| Compound | Space group | System | Method | Remark | Result | observed |
|---|---|---|---|---|---|---|
| α-PbF₂ | - | (010) biaxial strain, ε = +1% | PBE | doubtful | hole effective mass m_h* harmonically averaged over directions 1.644 m0 | - |
| LaMg3 | Fm-3m | - | PET-OMat-S (machine-learned potential) | - | volume 26 Å³ per atom | volume 26.16 Å³/atom (diffraction) |
| monoclinic ordered Ge₀.₇₅Si₁.₂₅C | Pm, monoclinic | - | r²SCAN | - | mean shortest distance from Ge to any other atom 2.092 Å | - |
| orthorhombic PbCu₂SnTe₃ | Pnma, orthorhombic | - | r2SCAN+rVV10 | - | net spin moment 0.0 Bohr magnetons per atom | - |
| monoclinic Cs₃MnCl₆ | P2₁/c, monoclinic | - | PBE | - | mass density 3.05 g/cm3; E_hull (compound itself excluded from the hull) 36 meV per atom; E_coh 3.10 eV atom⁻¹ | - |
| trigonal Ba₂PtOsN₂ | P-3m1, trigonal | - | HSE06 | - | calculated direct band gap 1.80 eV | - |
| rhombohedral CsRh₃PbS₂ | R-3m, rhombohedral | - | PBEsol, from the Fermi surface | - | average plasma frequency 1.74 eV | - |
| rhombohedral La₅Te₄Br₂ | R-3m, rhombohedral | - | vdW-DF3-opt2 | - | volume 34 Å³ per atom | - |
| monoclinic NaAsF₄ | C2, monoclinic | - | PBEsol | - | volume 18 Å³ per atom | - |
| monoclinic ordered NaAu₄In₀.₅Al₃.₅ | C2, monoclinic | - | r²SCAN | - | mass density 8.44 g/cm3; E_hull (compound itself excluded from the hull) 30 meV per atom; E_coh 3.60 eV atom⁻¹; total density of states (TDOS) at E_F 0.20 per eV per atom | - |
| monoclinic Mn₂MoO₄ | C2/m, monoclinic | - | r2SCAN+U | - | mass density 5.10 g/cm3 | - |
| Ca4YO(BO3)3 | Cm | - | r2SCAN, static, by perturbation theory | - | powder-averaged static SHG coefficient 1.45 pm/V; largest zero-frequency second-harmonic coefficient d for co-polarized fields 2.18 pm/V | - |
| YZrI6 | P-1 | - | r2SCAN+rVV10 | - | mass density 4.94 g/cm3; E_hull (compound itself excluded from the hull) 29 meV per atom; E_coh 3.72 eV atom⁻¹ | - |
| Ti3RuOs2 | P-3m1 | - | PET-OMAD-S (machine-learned potential) | - | heat of formation -0.7 eV atom⁻¹ | - |
| cubic CsSn₂I₆ | Fd-3m, cubic | - | HSE06 | - | calculated band gap 0.0 eV | - |
| Na3OCl | Pm-3m | +1% biaxial strain in the (001) plane | PET-MAD-S 1.6 (machine-learned potential) | - | volume 18 Å³ per atom | unstrained Na3OCl (Pm-3m): volume 18.18 Å³/atom (diffraction) |
| NbS2Cl2 | C2/m | - | r²SCAN | - | electronic contribution to the dielectric constant 5.14 | - |
| hexagonal close-packed Re | - | (0001) biaxial strain, ε = -2.4% | PBEsol | - | room-temperature resistivity 10 μΩ cm | unstrained Re (hexagonal, P63/mmc): resistivity 19.3 μΩ cm (298 K) |
| orthorhombic LuSc₂Hf₆ | Cmcm, orthorhombic | - | r²SCAN | - | heat of formation 0.0 eV atom⁻¹ | - |
| tetragonal In₂GaPSb₂ | I-4m2, tetragonal | - | PET-OMAD-S (machine-learned potential) | - | elastic tensor component C44 32.51 GPa; Poisson's ratio (Hill) 0.289; calculated Vickers hardness (empirical relation) 3.720 GPa; isotropic aggregate V_P 3.914 km/s; aggregate shear-wave velocity V_S 2.133 km/s; Debye temperature from elastic constants 229.7 K | - |
| monoclinic Rb₂HgPdF₆ | P2₁/c, monoclinic | transition: Néel | r2SCAN fit to orders, mean field | - | mean-field T_N from exchange constants fitted to magnetic orderings 130 K | - |
| hexagonal TaVC₂ | P-6m2, hexagonal | - | PBEsol | doubtful | room-temperature resistivity 91 μΩ cm | - |
| rock-salt CaSe | Fm-3m, cubic | under 3 GPa | revPBE+D3(BJ) | - | volume 24 Å³ per atom | - |
| rhombohedral ordered TlHg₀.₅Zn₀.₅F₃ | R-3, rhombohedral | gap: HSE06, wavelength: 589, thickness: 500 | an independent-particle absorption spectrum (r2SCAN, shifted to HSE06's gap) | - | calculated absorption onset relative to the band gap 0.25 eV; spread in the absorption edge across light polarizations 0.00 eV; absorption coefficient at 589 nm 0.00 per μm; maximum theoretical power conversion efficiency (PCE) of a solar absorber layer 500 nm thick 0.0 %; refractive index at a wavelength of 589 nm 1.86; Δn at 589 nm 0.003 | - |